When SrCa2CuF8 (space group P-1) is calculated with r²SCAN, the rms displacement of Cu along the a axis at 298 K is 0.125 Å, the RMS atomic displacement (Cu, b axis, 298 K) is 0.104 Å, the square root of the c-axis mean-square displacement (MSD) of Cu at 298 K is 0.094 Å, the rms displacement of F along the a axis at 298 K is 0.126 Å, the RMS atomic displacement (F, b axis, 298 K) is 0.116 Å and the square root of the c-axis mean-square displacement (MSD) of F at 298 K is 0.116 Å.

We ran r²SCAN on Nb2Zr4C3As3 (space group C2/c, monoclinic) and found that its formation enthalpy is -1.0 eV/atom.

When Al2Co2Si (space group P-3m1, trigonal) is calculated with HSE, the formation enthalpy is -0.3 eV/atom.

When SrCo2O4 (space group P21/m) (at 600 K) is calculated with r²SCAN+U, the median mean free path of heat-carrying phonons is 19 nm, the median velocity of the phonons responsible for heat conduction is 3.6 km s⁻¹ and the thermal-conductivity-weighted median phonon lifetime is 5.2 ps.

When aluminium phosphide (space group F-43m, cubic) (on the lattice of AlAs) is calculated with GGA-PBEsol, the effective mass of electrons is 0.34 mₑ.

When V3NiO8 (space group C2, monoclinic) is calculated with r²SCAN+U and HSE06, the ε_s is 7.

We ran r²SCAN on LaNbO6Te (space group P-1, triclinic) and found that its effective mass of electrons is 5.80 mₑ.

When Sr2SnO4 (space group P42/ncm) is calculated with r²SCAN, the formation enthalpy is -2.6 eV/atom.

We ran r²SCAN on AgCeLiSe3 (space group P21/m, monoclinic) and found that its energy above the hull (EAH) is 57 meV per atom, its E_coh per atom is 3.96 eV/atom and its density is 6.19 g/cc.

When Ga4Pd5Y2 (space group Fmmm, orthorhombic) is calculated with r²SCAN, the Bader volume averaged over Y sites is 16.9 Å3, the Bader volume averaged over Pd sites is 21.1 Å3 and the Bader volume averaged over Ga sites is 15.7 Å3.

As measured, NbO2 (I41/a) has a C33 of 388 GPa (low-temperature phase (distorted rutile), at low temperature), a C44 of 94 GPa (low-temperature phase (distorted rutile), at low temperature) and a C66 of 57 GPa (low-temperature phase (distorted rutile), single crystal, low temperature). When alpha-NbO2 (space group I41/a) is calculated with GGA-PBEsol, the elastic stiffness coefficient c33 is 393 GPa, the elastic stiffness coefficient c44 is 84.5 GPa and the elastic stiffness coefficient c66 is 51.0 GPa.

We ran r²SCAN+SOC on holes in Mg2TeS (space group I-42d) and found that its Seebeck coefficient at 900 K and a carrier concentration of 1e+18 cm⁻³ is 810 μV K⁻¹, its Seebeck coefficient at 900 K and a carrier concentration of 1e+19 cm⁻³ is 612 μV K⁻¹, its Seebeck coefficient at 900 K and a carrier concentration of 1e+20 cm⁻³ is 414 μV K⁻¹ and its Seebeck coefficient at 900 K and a carrier concentration of 1e+21 cm⁻³ is 218 μV K⁻¹.

When GaPd4Ca2Si3 (space group P-4m2, tetragonal) is calculated with r²SCAN, the size of the Ga NMR quadrupolar coupling C_Q is 15.0 MHz and the highest pure quadrupole resonance frequency of gallium is 7.50 MHz.

When ZrSe3 (space group P21/m) is calculated with r²SCAN+rVV10, the density is 5.64 g/cc, the energy relative to the most stable decomposition products is -61 meV per atom and the E_coh per atom is 4.75 eV/atom.

When a-Y0.41Zr0.38Hf0.21Ox is calculated with r²SCAN+rVV10 (remark: a learned potential made the glass), the Cahill minimum lattice thermal conductivity at 300 K is 0.96 W/(m K), the Cahill-Pohl minimum thermal conductivity at high temperature is 1.1 W/(m K), the v_L is 5.35 km s⁻¹ and the transverse sound velocity v_t is 2.76 km s⁻¹.

We ran GGA-PBEsol on ZrTl2F6 (space group P-3m1, trigonal) and found that its average ε_∞ is 3.074, its mean long-wavelength refractive index is 1.753 and its linear birefringence (e-ray index minus o-ray index) is -0.039.

We ran r²SCAN on AuInGa2 (space group R3m) and found that its Au 5d contribution to N(E_F) in states per eV per Au atom is 0.083, its In 5s contribution to N(E_F) in states per eV per In atom is 0.12, its In 5p contribution to N(E_F) in states per eV per In atom is 0.22, its Ga 4s contribution to N(E_F) in states per eV per Ga atom is 0.094 and its Ga 4p contribution to N(E_F) in states per eV per Ga atom is 0.29.

When potassium aurate(III) (space group Cmcm, orthorhombic) (-0.75% biaxial strain in the (001) plane) is calculated with optPBE-vdW, the computed energy gap is 1.3 eV.

We ran r²SCAN on PdCuSbSe3 (space group P212121, orthorhombic) and found that its V_zz(Cu) is 2.22 ×10²¹ V/m², its EFG asymmetry parameter η at the Cu site is 0.59, its size of the Cu NMR quadrupolar coupling C_Q is 11.8 MHz, its highest pure quadrupole resonance frequency of copper is 6.23 MHz, its V_zz(Sb) is -20.1 ×10²¹ V/m² and its EFG asymmetry parameter η at the Sb site is 0.38.

We ran r²SCAN on Pd4LaSb(010) (space group Cmmm, orthorhombic) (LaSb-terminated, with Pd beneath) and found that its vacuum work function is 3.3 eV.

When PaLi2K2Te4 (space group C2/m, monoclinic) is calculated with r²SCAN+rVV10, the Te 5s-band center vs. VBM (occupied states) is -10.68 eV, the per-atom electron population of the occupied Te(5p) states is 4.8 and the Te 5p-band center vs. VBM (occupied states) is -2.25 eV.

We ran r²SCAN on Au7Ba2Ge (space group P-4m2, tetragonal) and found that its absorptive part ε_2 of the interband dielectric function averaged from 800 to 2500 nm is 30.

When a slab cut parallel to the (101) plane of Ta2La3N6 (about 12 Å thick, with Cr for the outermost Ta) is calculated with PBEsol+DMFT, the largest screened d-shell local moment in the paramagnetic phase is 1.989 μB and the largest instantaneous d-shell moment m_inst is 2.527 μB.

We ran r²SCAN on MoV3 (space group Fm-3m, cubic) and found that its Fermi-level density of states is 1.31 per eV per atom.

We ran r²SCAN on BiPuO4 (space group I41/amd) (remark: with spin-orbit coupling) and found that its energy relative to the most stable decomposition products is 47 meV per atom.

When Sr2RuO4 (I4/mmm) is measured, the shear modulus is 66.79 GPa (single crystal, 295 K). When layered perovskite SRO214 (space group I4/mmm, tetragonal) is calculated with r²SCAN, the shear modulus is 78 GPa and the elastic modulus is 199 GPa.

When a randomly mixed alloy of Cu2Cd0.5Mg0.5SiSe4 (space group Pmn21, orthorhombic) is calculated with r²SCAN, the formation enthalpy is -0.6 eV/atom.

When CsK2I3 (space group P-3m1) is calculated with GGA-PBEsol, the computed energy gap is 3.8 eV.

We ran r²SCAN+SOC on ZnPdSrBa (space group R3m, rhombohedral) and found that its density of states N(E) averaged over approximately E_F ± 0.2 eV is 0.662 states/eV per atom.

We ran G0W0 from r²SCAN (with r²SCAN's spin-orbit coupling added) on ZnBe2S3 (space group Fdd2) and found that its computed smallest direct gap from G0W0 with spin-orbit coupling is 4.72 eV and its computed G0W0+SOC direct–fundamental gap difference is 0.00 eV.

As measured, SrGeO3 (Pm-3m) has a smallest direct gap of 3.5 eV (cubic perovskite). We ran r²SCAN+rVV10 on SrGeO3 (space group Pm-3m) and found that its computed E_g^dir is 1.81 eV.

We ran r²SCAN on Ge(SeO3)2 (space group P21/c) (at 300 K) and found that its median mean free path of heat-carrying phonons is 62 nm, its median velocity of the phonons responsible for heat conduction is 2.8 km s⁻¹ and its thermal-conductivity-weighted median phonon lifetime is 20 ps.